DFT results

## Ti$_{2}$TaVN$_{2}$ (P4mm, No. 99)
PBEsol+DMFT results
electronic heat capacity coefficient: 10.332 mJ/(mol K²)

## V$_{4}$GaC$_{2}$As (P$\bar{6}$m2, No. 187)
PBEsol+DMFT results
electronic heat capacity coefficient: 12.208 mJ/(mol K²)

## FeAl (Pm-3m), -0.8% biaxial strain in the (111) plane
PBEsol+DMFT results
electronic heat capacity coefficient: 10.828 mJ/(mol K²)

## TiCoNi2Ge2 (P4mm)
PBEsol+DMFT results
electronic heat capacity coefficient: 33.378 mJ/(mol K²)

## MoMnFeGa (F$\bar{4}$3m, No. 216)
PBEsol+DMFT results
electronic heat capacity coefficient: 2.376 mJ/(mol K²)

## MgSc$_{3}$Fe$_{2}$(110) surface (P4/mmm, No. 123), 4.4 Å thick
PBEsol+DMFT results
electronic heat capacity coefficient: 20.766 mJ/(mol K²)

## MgMn$_{4}$Sn (F$\bar{4}$3m, No. 216)
PBEsol+DMFT results
electronic heat capacity coefficient: 47.382 mJ/(mol K²)

## Ti2In2N (R-3m)
PBEsol+DMFT results
electronic heat capacity coefficient: 8.450 mJ/(mol K²)

## Ni$_{9}$ZnGa$_{2}$ (P4/mmm, No. 123)
PBEsol+DMFT results
electronic heat capacity coefficient: 81.23 mJ/(mol K²)

## TiNb$_{2}$Pt$_{4}$Al (R$\bar{3}$m, No. 166)
PBEsol+DMFT results
electronic heat capacity coefficient: 22.368 mJ/(mol K²)

## PtCo3Si4 (R3)
PBEsol+DMFT results
electronic heat capacity coefficient: 10.904 mJ/(mol K²)

## Ti8CoZn3 (P4/mmm), +1.5% shear strain between [110] and [001]
PBEsol+DMFT results
electronic heat capacity coefficient: 32.05 mJ/(mol K²)

## V$_{2}$CSn MAX phase
PBEsol+DMFT results
electronic heat capacity coefficient: 8.596 mJ/(mol K²)

## FeCo$_{2}$Ni$_{2}$ (R3m, No. 160)
PBEsol+DMFT results
electronic heat capacity coefficient: 71.90 mJ/(mol K²)

## Fe3Al5 (P4/mmm)
PBEsol+DMFT results
electronic heat capacity coefficient: 16.000 mJ/(mol K²)

## PdNi$_{5}$ (P$\bar{3}$m1, No. 164)
PBEsol+DMFT results
electronic heat capacity coefficient: 152.58 mJ/(mol K²)

## ZrNiAgAl (P$\bar{3}$m1, No. 164)
PBEsol+DMFT results
electronic heat capacity coefficient: 6.300 mJ/(mol K²)

## V$_{5}$MnOs$_{4}$ (P4/mmm, No. 123), cell parameters taken from V$_{5}$MnFe$_{4}$
PBEsol+DMFT results
electronic heat capacity coefficient: 32.21 mJ/(mol K²)

## Mo$_{2}$Co$_{3}$Rh$_{3}$ (Pm, No. 6)
PBEsol+DMFT results
electronic heat capacity coefficient: 29.504 mJ/(mol K²)

## NiSe$_{2}$ (P6$_{3}$mc, No. 186)
PBEsol+DMFT results
electronic heat capacity coefficient: 3.861 mJ/(mol K²)
expt.: NiSe2 (Pa-3): Sommerfeld coefficient = 8.49 mJ/(mol K²) (by heat capacity)

## ordered Ta$_{0.75}$Nb$_{0.25}$S$_{2}$ (R$\bar{3}$m, No. 166)
PBEsol+DMFT results
electronic heat capacity coefficient: 3.306 mJ/(mol K²)

## Ni$_{2}$In (Fd$\bar{3}$m, No. 227)
PBEsol+DMFT results
electronic heat capacity coefficient: 17.403 mJ/(mol K²)

## Fe$_{4}$Co$_{3}$PdB$_{4}$ (Amm2, No. 38)
PBEsol+DMFT results
electronic heat capacity coefficient: 153.4 mJ/(mol K²)

## Ni$_{6}$AgSb (P$\bar{6}$m2, No. 187)
PBEsol+DMFT results
electronic heat capacity coefficient: 49.312 mJ/(mol K²)